Calculated properties

Calculations on tetragonal Mg3S2Se [#119] with PET-MAD-S 1.6 (machine-learned potential) yield a V/N of 24 Å3/atom. With r2SCAN, we obtain for monoclinic Co5Ru3P4 [#6] a V/N of 11 Å3/atom. Calculations on cubic TiMoCo4 [#216] with EAM (force field) yield a V/N of 13 Å3/atom. With MACE-MPA-0 (machine-learned potential), we obtain for trigonal ordered Mg0.5Zn0.5O [#156] ((0001)-plane biaxial strain: +1.5%) a V/N of 12 Å3/atom. With r2SCAN+rVV10, we obtain for hexagonal La3TaBi2Sb3 [#193] a V/N of 28 Å3/atom. With PET-MAD-S 1.6 (machine-learned potential), we obtain for cubic ordered Ta0.75Nb0.25C [#221] a V/N of 11 Å3/atom. Calculations on hcp Mg [P63/mmc] with PBE yield a V/N of 23 Å3/atom. As measured, it has a volume of 23.79 Å³/atom (diffraction). Calculations on HfTiO4 [C2/m] (-1.6% biaxial strain in the (001) plane) with PET-OMAD-S (machine-learned potential) yield a V/N of 12 Å3/atom. Calculations on hexagonal rhenium diboride [#194] with PBEsol yield a V/N of 9 Å3/atom. When ReB2 (P63/mmc) is measured, the volume is 9.08 Å³/atom (diffraction). With PBEsol, we obtain for HfSiC2 [P3m1] a V/N of 13 Å3/atom. With r2SCAN+rVV10, we obtain for SrGaHfN3 [Cmcm] a V/N of 14 Å3/atom. Calculations on hexagonal ZrTiGa [#194] with r2SCAN yield a V/N of 18 Å3/atom.